DFT results

Sc3ZnO (Pm-3m) was studied in r2SCAN, harmonic, where its ratio of the frequencies just above and just below the lowest phonon gap in r2SCAN (1 for a gapless spectrum) equals 1.15, its zero-point energy (r2SCAN) equals 45.0 meV per atom, its r²SCAN-calculated S_vib at 298 K equals 131.5 J/(mol K) and its harmonic heat capacity CV at 298 K (r2SCAN) equals 109.0 J/(mol K). AlB2-type vanadium diboride (VB2) was studied in PET-OMAD-S (machine-learned potential), where its frequency of the lowest Γ-point optical mode (negative values denote imaginary frequencies) equals 459.8 cm-1, its average linear thermal expansion coefficient at room temperature equals 5.254 ppm/K, its in-plane (⊥ c) coefficient of linear thermal expansion at room temperature equals 3.827 ppm/K, its c-axis coefficient of thermal expansion (CTE) at room temperature equals 8.107 ppm/K, its mode-averaged Grüneisen parameter at room temperature equals 1.351 and its isobaric heat capacity Cp at room temperature equals 45.48 J/(mol K). Experiment gives it a linear thermal expansion coefficient of 7.6 10⁻⁶/K (300 to 1300 K), a linear thermal expansion coefficient of 4.7 10⁻⁶/K (in the basal plane, 300 K, high-temperature X-ray powder diffraction) and a heat capacity of 46.98 J/(mol K) (298 K). Within a learned potential, harmonic, on a structure that the potential relaxed and DFT didn't, CrSO4F (I-4) is found to have a MLIP ratio of the top to the bottom of the first phonon gap (1 if gapless) of 1.07, a zero-point vibrational energy (ZPVE) from a machine-learning interatomic potential of 95.4 meV per atom and a MLIP vibrational entropy S_vib at 298 K of 99.4 J/(mol K). Within PET-OMAD-S (machine-learned potential), MgPt (P-6m2) is found to have a frequency of the lowest Γ-point optical mode (negative values denote imaginary frequencies) of 171.7 cm-1, an average linear thermal expansion coefficient at room temperature of 12.45 ppm/K, an in-plane (⊥ c) coefficient of linear thermal expansion at room temperature of 12.09 ppm/K, a c-axis coefficient of thermal expansion (CTE) at room temperature of 13.18 ppm/K, a mode-averaged Grüneisen parameter at room temperature of 1.788 and an isobaric heat capacity Cp at room temperature of 47.18 J/(mol K). LiPdIn2 (Fm-3m) was studied in DFT (PBEsol), where its frequency of the lowest Γ-point optical mode (negative values denote imaginary frequencies) equals 124.1 cm-1, its average linear thermal expansion coefficient at room temperature equals 19.38 ppm/K, its mode-averaged Grüneisen parameter at room temperature equals 2.123, its isobaric heat capacity Cp at room temperature equals 97.84 J/(mol K) and its entropy S at T = 298.15 K equals 151.12 J/(mol K). RbSbTe2 (R-3m) (temperature: 300) was studied in self-consistent phonons (a learned potential corrected by PBEsol, on DFT's structure as the potential relaxed it when warm), where its SCPH phonon free energy at room temperature using a machine-learned potential corrected to PBEsol equals -78.1 meV per atom, its phonon entropy Sph (300 K, SCPH, PBEsol-corrected machine-learning force field) equals 200.8 J/(mol K) and its temperature above which SCPH gives no imaginary phonon modes (PBEsol-corrected potential) equals 0.0 K. LuPtGe (Pnma) was studied in PET-MAD, by thermodynamic integration, where its m.p. (universal ML force field) equals 1848 K, its heat of fusion by a universal potential equals 97.8 kJ/mol and its volume change on fusion calculated with a universal interatomic potential equals 9.1 %. Within a learned potential, harmonic, at constant volume, on a structure that the potential relaxed and DFT didn't, thallium antimony telluride (TlSbTe2) (P-1) is found to have a lattice specific heat Cv at 298 K (harmonic phonons, ML potential) of 98.4 J/(mol K). Ti2PbC MAX phase was studied in a learned potential, quasi-harmonic to first order, at constant pressure, on a structure that the potential relaxed and DFT didn't, where its heat capacity at constant pressure at 300 K by a learned potential equals 82.8 J/(mol K). Within DFT (PBE), rock-salt sodium iodide (NaI) is found to have an average linear thermal expansion coefficient at room temperature of 48.06 ppm/K, a mode-averaged Grüneisen parameter at room temperature of 1.891, an isobaric heat capacity Cp at room temperature of 53.10 J/(mol K) and an entropy S at T = 298.15 K of 100.64 J/(mol K). In the lab, it shows a linear thermal expansion coefficient of 45.5 10⁻⁶/K (293 K), a Grüneisen parameter of 1.59 (298.15 K, thermodynamic), a heat capacity of 52.1 J/(mol K) (298 K) and a standard entropy of 98.53 J/(mol K) (298 K). Within r2SCAN, harmonic, at constant volume, LaAcAl2O6 (Fm-3m) is found to have a harmonic heat capacity CV at 298 K (r2SCAN) of 189 J/(mol K). Within harmonic phonons (r2SCAN+U, with PBE+U's Born charges), calcite-type ferric borate (FeBO3) is found to have a mean phonon wavenumber at the r²SCAN+U level of 540 cm-1, a maximum phonon frequency ω_max calculated with r²SCAN+U of 1344 cm-1, a r2SCAN+U ZPE of 100.5 meV per atom and a phonon heat capacity at 298 K in the harmonic approximation (r2SCAN+U) of 77.5 J/(mol K). Within PBEsol, harmonic, CsLaO2 (P6_3/mmc) is found to have a top-to-bottom frequency ratio of the lowest-lying gap in the PBEsol phonon spectrum (1 when there is no gap) of 1.04, a ZPE (PBEsol) of 35.4 meV per atom and a PBEsol vibrational entropy S_vib at 298 K of 133.2 J/(mol K). Within DFT (PBEsol), SrGaGeH (P3m1) is found to have an average linear thermal expansion coefficient at room temperature of 14.59 ppm/K, a mode-averaged Grüneisen parameter at room temperature of 1.227, an isobaric heat capacity Cp at room temperature of 78.64 J/(mol K) and an entropy S at T = 298.15 K of 114.56 J/(mol K). CsCl-type LaTl (Pm-3m) was studied in r2SCAN, harmonic, where its ratio of the frequencies just above and just below the lowest phonon gap in r2SCAN (1 for a gapless spectrum) equals 1, its zero-point energy (r2SCAN) equals 12.6 meV per atom and its r²SCAN-calculated S_vib at 298 K equals 112.2 J/(mol K). Within PBEsol, harmonic, at constant volume, RbCoO2 (Cmcm) is found to have a constant-volume heat capacity at 298 K (PBEsol, harmonic approximation) of 81.2 J/(mol K). Cu (Fm-3m) was studied in DFT (PBEsol), where its average linear thermal expansion coefficient at room temperature equals 13.95 ppm/K, its mode-averaged Grüneisen parameter at room temperature equals 2.009, its isobaric heat capacity Cp at room temperature equals 24.22 J/(mol K) and its entropy S at T = 298.15 K equals 31.33 J/(mol K). Experimentally, it has a linear thermal expansion coefficient of 16.8 10⁻⁶/K (OFHC copper), a Grüneisen parameter of 1.96 (derived from expansion, compressibility and heat capacity), a heat capacity of 24.5 J/(mol K) (fcc, 293 K) and a standard entropy of 33.1 J/(mol K) (fcc, 298 K). Within harmonic phonons (r2SCAN+U, with PBEsol+U's Born charges), Ni3FeO4 (C2/m) is found to have a r2SCAN+U top-to-bottom frequency ratio of the first phonon gap (1 if gapless) of 1, a r2SCAN+U ZPE of 58.4 meV per atom, a S_vib (298 K, r2SCAN+U) of 155.2 J/(mol K) and a phonon heat capacity at 298 K in the harmonic approximation (r2SCAN+U) of 163.2 J/(mol K). delafossite CuAlO2 (R-3m) was studied in PBEsol, harmonic, where its top-to-bottom frequency ratio of the lowest-lying gap in the PBEsol phonon spectrum (1 when there is no gap) equals 1, its ZPE (PBEsol) equals 76.3 meV per atom, its PBEsol vibrational entropy S_vib at 298 K equals 66.4 J/(mol K) and its constant-volume heat capacity at 298 K (PBEsol, harmonic approximation) equals 70.8 J/(mol K). In experiments on it, the standard entropy is 67 J/(mol K) (298 K). TlNiCoSe2 (I-4m2) was studied in a learned potential, harmonic, at constant volume, on a structure that the potential relaxed and DFT didn't, where its lattice specific heat Cv at 298 K (harmonic phonons, ML potential) equals 119.5 J/(mol K). Within PET-OMAD-S (machine-learned potential), beta-AlNi is found to have an average linear thermal expansion coefficient at room temperature of 13.90 ppm/K, a mode-averaged Grüneisen parameter at room temperature of 2.050, an isobaric heat capacity Cp at room temperature of 45.88 J/(mol K) and an entropy S at T = 298.15 K of 52.96 J/(mol K). When it is measured, the linear thermal expansion coefficient is 15.1 10⁻⁶/K (B2 (CsCl type)), the heat capacity is 45.9 J/(mol K) (300 K) and the standard entropy is 12.93 cal/(mol K) (CsCl type, 298 K). YRu2B2 (I4/mmm) was studied in PBEsol, quasi-harmonic to first order, at constant pressure, with the electrons' part, if any, where its molar heat capacity Cp at room temperature using the PBEsol functional equals 103.5 J/(mol K). Ga3P2As (P3m1) was studied in DFT (PBEsol), where its entropy S at T = 298.15 K equals 171.48 J/(mol K). Al3P2As (P3m1) was studied in DFT (PBEsol), where its isobaric heat capacity Cp at room temperature equals 127.02 J/(mol K), its entropy S at T = 298.15 K equals 140.82 J/(mol K), its static refractive index n(0) averaged over directions equals 2.950 and its Δn (ne − no) equals -0.001.